First-principles data

DFT (r2SCAN) predicts that Sr$_{8}$H$_{8}$I$_{5}$Br$_{3}$ (space group Pm) has an E$_{form}$ of -1.4 eV per atom. DFT (r2SCAN) predicts that KIr(SO$_{4}$)$_{2}$ (space group C2/m) has an electronic dielectric constant of 2.96, a wavenumber of the lowest optical phonon at the Γ point of -23 cm-1, a highest optical phonon frequency for q → 0 including the nonanalytic term of 1287 cm-1 and a static birefringence of 0.68. DFT (r2SCAN) predicts that Na$_{2}$PbSn (space group Fm$\bar{3}$m) has a ρ of 5.83 g/cm3 and a cohesive energy (E$_{coh}$) of 2.23 eV per atom. r2SCAN+rVV10 gives ScOCl (space group Pmmn) a wavenumber of the lowest optical phonon at the Γ point of 79 cm-1, a highest optical phonon frequency for q → 0 including the nonanalytic term of 672 cm-1 and a smallest principal static dielectric constant of 4.49. LAK gives pyrite-type MgTe$_{2}$ a conduction-band effective mass of 0.64 m_e. DFT (r2SCAN) gives WReBeC$_{2}$ (space group R$\bar{3}$m) a bulk elastic modulus of 355 GPa. DFT-PBE gives Mn (space group Im-3m) (remark: not the ground state) a mean atomic volume of 11 Å3/atom. In experiments on Mn (I-43m), the volume is 12.20 Å³/atom (diffraction). r2SCAN+rVV10 gives GaAsO$_{4}$ (space group C222$_{1}$) an E$_{form}$ of -1.7 eV per atom. Experimentally, GaAsO4 (P3121) has a formation enthalpy of -240.6 kcal/mol (298 K).